Fe1 Ni2 Pd1 (P4/mmm)
functional: DFT (LDA)
remark: doubtful: it includes the strain energy of another functional's geometry
formation energy: 0.0 eV/atom

Re1 W1 (Pm-3m)
functional: DFT (r2SCAN)
phonon-limited resistivity at 300 K: 19 μΩ cm

HfNi2CuBe2 (Cmmm)
functional: DFT (r2SCAN)
density: 9.09 g/cm³
cohesive energy: 4.86 eV/atom
states at Fermi level: 0.58 per eV per atom

Ge4 I2 Te3 (Cm)
functional: DFT (r2SCAN)
mean electron effective mass: 0.53 m_e

Al1 As1
functional: GW (G0W0 from PBE)
computed smallest direct gap: 2.733 eV
lab value: smallest direct gap 3.14 eV (zincblende, 300 K, transmission)

orthorhombic HoCoO3
functional: DFT (PBE)
volume: 10 Å³/atom
lab value: volume 10.27 Å³/atom (diffraction)

CdI2-type TiTe2
functional: PBE+D3(BJ)
density of states within about 0.2 eV of the Fermi level: 0.474 states/eV per atom
mean Fermi velocity: 4.568 10⁵ m/s
Drude plasma energy (mean over directions): 3.483 eV
Drude plasma energy (in the basal plane): 3.932 eV
Drude plasma energy (along c): 2.338 eV
resistivity times mean free path, ρλ (mean over directions): 20.43 10⁻¹⁶ Ω m²

B2 Ba1 Be2 O6 (C2/m)
functional: DFT (r2SCAN)
net magnetic moment: 0.0 μB/atom

cubic CsPbCl3 (Pm-3m)
functional: DFT (r2SCAN)
electronic permittivity by r2SCAN: 3.62

F6 Na1 Pd1 Tl1 (P-31c)
functional: DFT (r2SCAN)
largest atomic moment: 1.40 μB
magnetisation: 0.00 T
lead of parallel spins over the best other order: -11 meV per magnetic atom

P8 S1 Sn9(112) slab (I4/mmm)
functional: DFT (PBEsol)
work function: 4.4 eV

Au1 S2 Y1 (P-42_1m)
functional: DFT (r2SCAN)
volume: 22 Å³/atom